Calculated properties

HSE06 gives B in place of Si at the interface of TiN(111) on 4H-SiC(0001) (3.05×10¹⁴ per cm²) (remark: an idealized interface; the same calculation in r2SCAN failed its lab check on Si and Ge) a substitutional site energy on the Si site in the interior of 4H-SiC, relative to the main interface site of 0.73 eV, an energy relative to the main interface site for a dopant substituting for Si in the 3rd atomic layer of 4H-SiC of 0.45 eV and a relative energy of the substitutional impurity on the Si site in the 1st atomic layer of 4H-SiC (main interface site = 0) of 0.00 eV. r²SCAN gives Ag3PtF7 in Cm a total (electronic + ionic) dielectric constant of 8.8. r2SCAN+rVV10 predicts that C2H11N9O8 in Cc has an atomic volume of 8.7 Å^3/atom. When it is measured, the volume is 9.11 Å³/atom (100 K, diffraction). r2SCAN+rVV10 gives the Os(0001)/1L Bi2Te3 contact (remark: the sheet didn't stay whole) a work of adhesion W_adh for rigid separation of 1.349 J/m2, a monolayer–substrate separation of 2.478 Å, a WF of the contact of 5.516 eV and a sheet-induced vacuum level shift of -1.060 eV. r2SCAN+rVV10 predicts that cubic SrSe(100) with a fcc Au(100) overlayer has a shortest interfacial contact distance of 2.68 Å and an interfacial dipole of 1.85 eV. HSE06 predicts that a neutral W vacancy (next to 2 Ta and 6 W) in TaW8 in I4/mmm (27-atom cell) (remark: doubtful) has a near-Fermi-level density of states (DOS, window half-width ≈ 0.4 eV) of 0.420 states/eV per atom. r2SCAN+SOC gives holes in beta-Al2TiO5 in Cmcm a largest ratio of power factor to scattering time at room temperature with a thermopower of at least 100 μV/K in magnitude of 5.0 ×10¹⁰ W/(m K² s). PBEsol predicts that YTlGeCl6 in P312, no. 149 (lattice parameters set to YTlGeBr6 values) has a lowest optical phonon frequency at Γ (imaginary shown as negative) of -32.68 cm⁻¹, an orientationally averaged electronic relative permittivity ε_r,∞ of 3.333, a zero-frequency electronic refractive index (directional average) of 1.825 and a birefringence n_∥ − n_⊥ relative to the optic axis of -0.144. r2SCAN+rVV10 gives BaP4Te2 in Pnma, no. 62 a d_NN(P–P) of 2.21 Å, a minimum P–Te interatomic distance of 2.47 Å and a minimum Ba–P interatomic distance of 3.27 Å. r²SCAN predicts that AgMnPtO6 in C2/c, no. 15 has a main component V_zz of the EFG tensor at Ag of -11.5 ×10²¹ V/m², an EFG asymmetry parameter η at the Ag site of 0.40, a main component V_zz of the EFG tensor at Mn of 1.18 ×10²¹ V/m², an EFG asymmetry parameter η at the Mn site of 0.11, an unsigned quadrupole coupling constant (QCC) of Mn of 9.43 MHz and a max. NQR freq. (Mn) of 2.82 MHz. HSE06 gives Ba3SeS2 in C2/c, no. 15 a calculated band gap of 2.96 eV. TM gives MoVIr2 in P4/mmm an E_form of -0.39 eV per atom. r2SCAN+rVV10 gives Ba2GaBiO in P21/m an electron density-of-states effective mass of 0.25 m_e, an effective density of states for electrons at room temperature of 3.1e+18 per cm³, an energy separation to the next conduction band of 0.48 eV, a valence-band hole effective mass of 0.49 m_e, a valence-band density-of-states effective mass of 1.3 m_e and an effective valence band density of states (300 K) of 3.8e+19 per cm³. r2SCAN+rVV10 predicts that glassy IGZO (Zn:Ga:In = 54:23:23) (remark: a learned potential made the glass) has a harmonic specific heat at 500 K of 0.519 kJ/(kg K) and a harmonic specific heat at 600 K of 0.533 kJ/(kg K). r²SCAN predicts that SrHgTi2O6 in C2/c, no. 15 has a main component V_zz of the EFG tensor at Sr of 7.37 ×10²¹ V/m², an EFG asymmetry parameter η at the Sr site of 0.29, an unsigned quadrupole coupling constant (QCC) of Sr of 54.4 MHz, a max. NQR freq. (Sr) of 9.00 MHz, a main component V_zz of the EFG tensor at Ti of -2.24 ×10²¹ V/m² and an EFG asymmetry parameter η at the Ti site of 0.63. r2SCAN+SOC gives conduction electrons in WGe2 in Pnma, no. 62 (remark: The undoped crystal's own electrons and holes change the coefficient by 10 μV/K or more up to 10²⁰ per cm³ at 300 K, up to 10²¹ at 600 K and up to 10²¹ at 900 K, and the second set's often at heavier doping and lower temperature too. Those values, of which some even have their sign reversed, hang on the overlap, and on giving electrons and holes the same relaxation time. HSE06 gives these bands no gap) a Seebeck coefficient at 600 K and a carrier concentration of 1e+18 cm⁻³ of 9 uV/K, a Seebeck coefficient at 600 K and a carrier concentration of 1e+19 cm⁻³ of 9 uV/K, a Seebeck coefficient at 600 K and a carrier concentration of 1e+20 cm⁻³ of 6 uV/K and a Seebeck coefficient at 600 K and a carrier concentration of 1e+21 cm⁻³ of -32 uV/K. r2SCAN+rVV10 gives rock-salt LaS in Fm-3m a CIE L* of 65, a redness (a*) of 31, a CIELAB yellow-blue coordinate b* of 17 and a C* (CIELAB color) of 36. PBEsol predicts that Ag2Cr3NbS8 in R-3m (spins parallel) has an atomic volume of 18.3 Å^3/atom. r2SCAN+rVV10 gives C12H8Cl4N2 in C2/c, no. 15 a number of electrons in occupied 2p states per C atom of 2.7, a carbon 2p band centre (filled states only, valence band top at zero) of -5.81 eV, a number of electrons in occupied 1s states per H atom of 0.6, a hydrogen 1s band centre (filled states only, valence band top at zero) of -7.36 eV, a number of electrons in occupied 2p states per N atom of 4.1 and a nitrogen 2p band centre (filled states only, valence band top at zero) of -6.15 eV. r²SCAN predicts that ScIrTe in F-43m, no. 216 has a Pugh ratio (K/G) of 2.16, a longitudinal sound velocity of 4.71 km s⁻¹, a shear wave velocity of 2.52 km s⁻¹, a v_m of 2.81 km s⁻¹, a Debye characteristic temperature of 304 K and a lower limit of lattice thermal conductivity of 0.72 W/m-K. r²SCAN gives Ti3CO in C2/c an imaginary part of the interband dielectric function at 0.5 eV of 72, an imaginary part of the interband dielectric function at 0.75 eV of 53, an imaginary part of the interband dielectric function at 1 eV of 39, an imaginary part of the interband dielectric function at 1.25 eV of 28, an imaginary part of the interband dielectric function at 1.5 eV of 26 and an imaginary part of the interband dielectric function at 2 eV of 21. r²SCAN predicts that the (10-11) surface of LaScNi2Ga2 in P-3m1 (ending in half a plane of Sc over Ni) has a mean of the two principal surface stresses (tension positive) of 0.3 N/m. r²SCAN gives Ca3Pd2Zn3 in Cmcm a hyperbolic spectral bandwidth Δ(ħω) of 0.00 eV and an avg. Im ε_inter for λ from 800 to 2500 nm of 42. r²SCAN gives GdNbSiN4 in Pnma (remark: the magnetic order is undecided) a total magnetic moment per atom of 0.00 μB/atom. r²SCAN gives TiRh2Zn in P4/mmm a σ_abs/V for a small spherical nanoparticle in water at λ = 400–700 nm of 9.3 μm²/μm³ and a σ_abs/V for a small spherical nanoparticle in water at λ = 700–1350 nm of 3.9 μm²/μm³. r2SCAN+U predicts that Cs3NpO2Cl4 in C2/c, no. 15 has an avg. Bader charge (Cs) of 0.89 e, an avg. Bader charge (Np) of 2.54 e, an avg. Bader charge (O) of -1.03 e and an avg. Bader charge (Cl) of -0.79 e. r²SCAN gives the (101) surface of YCr4Al8 in I4/mmm (ending in half a plane of Al over Al and Cr2Al2) a WF of 4.37 eV. r²SCAN predicts that KEu(SO4)F in P-1, no. 2 has an electron effective mass at 8° from [101] of 0.55 m_e, an electron effective mass at 7° from [110] of 0.57 m_e and an electron effective mass at 5° from [1−1−1] of 0.58 m_e. r2SCAN+U gives Li5Ni5Sn2O12 in C2, no. 5 (remark: without LO-TO splitting) a highest optical phonon frequency at Γ of 632 cm⁻¹. r2SCAN+rVV10 gives Pm-3m CoAl(110) on P-4m2 Ga2AsP(100) [zincblende (110)] (remark: this method failed a lab check: work of separation) a separation work of 2.16 J/m2. MACE-MPA-0 (machine-learned potential) predicts that Ir3NiGe4 in Pm, no. 6 has a lowest optical phonon frequency at Γ (imaginary shown as negative) of 70.94 cm⁻¹. r2SCAN+rVV10 shifted to the HSE06 gap predicts that Rb2AuSbS4 in Pbcm has a calculated blueshift of the absorption onset from the bandgap of 0.11 eV, a photon energy hν at the 10 per micron onset of direct absorption of 3.69 eV, a direct contribution to the absorption coefficient at 589 nm of 0.00 per μm and an ideal solar cell efficiency η (thickness L = 0.5 μm, direct absorption) of 11.6 %.